First-principles data

Formula & Space group & System & measured & Method & Volume [Å³/atom] \\
\hline
VPaTlO$_{5}$ & #15 & - & - & r2SCAN & 17 \\
HInO$_{2}$ & #160 & - & HInO2 (Pmn21): volume 9.80 Å³/atom (diffraction) & HSE06 & 11 \\
La2GeSi & Amm2 & - & - & r2SCAN & 26 \\
Ag$_{2}$SiS$_{3}$ & #9 & at 8 gigapascals & - & r2SCAN & 18 \\
cubic antiperovskite PbSr$_{3}$O & - & biaxial ε$_{∥}$ = -2%, (110) plane & unstrained PbSr3O (Pm-3m): volume 27.32 Å³/atom (diffraction) & r²SCAN+rVV10 & 26 \\
Ga$_{2}$Ir$_{3}$Ti$_{2}$ & #166 & - & - & r2SCAN & 16 \\
SrCu3 & P63/mmc & - & - & r2SCAN & 20 \\
carborundum & #24 & biaxial ε$_{∥}$ = +0.5%, (001) plane & unstrained SiC (R3m): volume 10.33 Å³/atom (diffraction) & non-SCC DFTB (tight binding) & 12 \\
Ca2MgPd2 & Immm & - & - & r2SCAN & 23 \\
SnSe$_{0.25}$S$_{0.75}$ & #62 & random-alloy phase & - & r²SCAN+rVV10 & 25 \\
Pt$_{2}$Si$_{0.75}$Sn$_{2.25}$ & #194 & random-alloy phase & - & r2SCAN & 20 \\
NiGeTeO$_{6}$ & #149 & - & - & r²SCAN+U & 11 \\
WP$_{2}$O$_{7}$ & #122 & - & WP2O7 (Pa-3): volume 12.56 Å³/atom (diffraction) & r2SCAN & 13 \\
Cu$_{2}$Ta & #194 & - & - & optPBE-vdW & 14 \\
Al$_{5}$P$_{2}$AsSb$_{2}$ & #160 & - & - & PET-MAD-S 1.6 (machine-learned potential) & 24 \\
SnIn$_{2}$AgAu$_{2}$ & #115 & biaxial ε$_{∥}$ = -2.25%, (001) plane & - & PBEsol & 22 \\
ZnAuAg$_{6}$Ba$_{2}$ & #12 & - & - & r2SCAN & 25 \\
Be$_{2}$Pd$_{3}$Sr & #191 & - & - & r2SCAN & 16 \\
W$_{5}$Cr$_{2}$ & #12 & - & - & MACE-MPA-0 (machine-learned potential) & 15 \\
Mg4Ag5AuInHg & P2/m & - & - & PET-MAD-S 1.6 (machine-learned potential) & 18 \\
Sc$_{3}$LuO$_{6}$ & #24 & - & - & r2SCAN & 12 \\
Cr$_{1.5}$Mo$_{0.5}$B & #140 & random-alloy phase & - & r2SCAN & 10 \\
AgLa$_{2}$ & #123 & - & - & r2SCAN & 31 \\
Li2TeCl6 & P-31m & P-31m order with 33% unlike pairs & - & PET-OMat-S+D3(BJ) (machine-learned potential) & 21 \\